Calculated properties

- cubic W3Ag (space group Pm-3m): DFT-r2SCAN volume 16 Å³/atom
- B1 KBr: DFT-PBE (remark: without LO-TO splitting) top optical phonon 101 cm-1; vs expt.: KBr (Fm-3m): highest zone-centre phonon = 115 cm⁻¹ (film, far-infrared transmission)
- orthorhombic Li2MgPdO3 (space group Pmm2): DFT-r2SCAN density 4.29 g/cm³, energy above competing phases 69 meV/atom, cohesive energy 4.35 eV/atom
- cubic MnTe (space group F-43m): DFT-r2SCAN density 4.82 g/cm³, cohesive energy 3.34 eV/atom; vs expt.: MnTe (P63/mmc): cohesive energy = 585 kJ/mol (heats of formation); MnTe (hexagonal, P63/mmc): density = 6.2 g/cm³
- zinc-blende AlP (space group F-43m), -3% (001) biaxial strain: PET-MAD-S 1.6 (machine-learned potential) volume 20 Å³/atom
- CsNi2Ru2As3 (space group P4mm): a learned potential, on a structure that the potential relaxed and DFT didn't volume by a learned potential, on a structure that it relaxed and DFT didn't 19.59 Å³ per atom, formation energy by a learned potential, on a structure that it relaxed and DFT didn't -0.264 eV per atom, energy above rivals by a learned potential, on a structure that it relaxed and DFT didn't 123 meV per atom
- tetragonal TiNbO2 (space group P4mm): DFT-r2SCAN largest atomic moment 0.13 μB, magnetisation 0.05 T, size of the spin polarisation at Fermi level 28 %
- tetragonal RbBF4 (space group I4_1/amd): r2SCAN, of the electrons alone, at long wavelengths refractive index 1.363, birefringence 0.003; vs expt.: RbBF4 (Pnma): refractive index = 1.333 (at 589 nm)
- Th7Al3 (space group P63mc), no spin: DFT-r2SCAN density 9.51 g/cm³, cohesive energy 5.35 eV/atom, states at Fermi level 1.168 per eV per atom
- orthorhombic Pd3Ga2Al3Si (space group Imm2): r2SCAN, from the optical spectrum plasma energy of the free electrons 7.18 eV
- hexagonal LaZnSn (space group P6_3mc): DFT-r2SCAN energy of formation -0.7 eV/atom
- BaSi (space group Pnma): DFT-PBE density 4.40 g/cm³, energy above competing phases 11 meV/atom, cohesive energy 3.66 eV/atom, states at Fermi level 0.23 per eV per atom; vs expt.: BaSi (Cmcm): density = 4.433 g/cm³ (X-ray)
- Pd2OCl2 (space group I41/amd): a calculation of effective masses (r2SCAN on HSE06's structure, without spin-orbit coupling) hole mass in the lightest direction 1.52 mₑ, hole mass in the heaviest direction 2.05 mₑ, holes' distance to the next band at their edge 0.00 eV, electrons' least distance to the next band, among the states near their edge 0.53 eV, holes' least distance to the next band, among the states near their edge 0.00 eV, mean mass of the heavier carrier in r2SCAN 1.84 mₑ
- Sc2In3Ga3O12 (space group R3): DFT-PBE calculated band gap 2.6 eV
- rhombohedral Li2PbSnF6 (space group R3m): DFT-HSE06 calculated band gap 4.7 eV
- zircon ScVO4: Boltzmann equation in r2SCAN mean lattice thermal conductivity in r2SCAN at 300 K 3.92 W/(m K)
- orthorhombic ZrAsTe (space group Immm): DFT-r2SCAN volume 23 Å³/atom
- monoclinic CsAgF5 (space group P2_1): DFT-r2SCAN density 4.36 g/cm³, energy above competing phases 26 meV/atom, cohesive energy 2.81 eV/atom
- monoclinic Li3YI6 (space group C2): r2SCAN+rVV10 density 4.40 g/cm³, energy above competing phases 3 meV/atom, cohesive energy 3.26 eV/atom
- tetragonal SrZnSbF (space group P4/nmm): DFT-PBEsol bulk modulus 51 GPa
- ZnBe4Se5 (space group R3m), temperature: 300, bands: hse06, carriers: holes, doping: 19: phonons at Γ and the response to a field (r2SCAN) static permittivity, as AMSET was given it 7.9, polar phonon's effective energy 52 meV
- Pb2Si2PoO8 (space group R-3m): r2SCAN+rVV10 energy of formation -2.0 eV/atom
- monoclinic KCuVF7 (space group C2/c): r2SCAN+U lead of parallel spins over the best other order -21 meV per magnetic atom
- rock-salt TiC (space group Fm-3m): SCAN density of states within about 0.4 eV of the Fermi level 0.138 states/eV per atom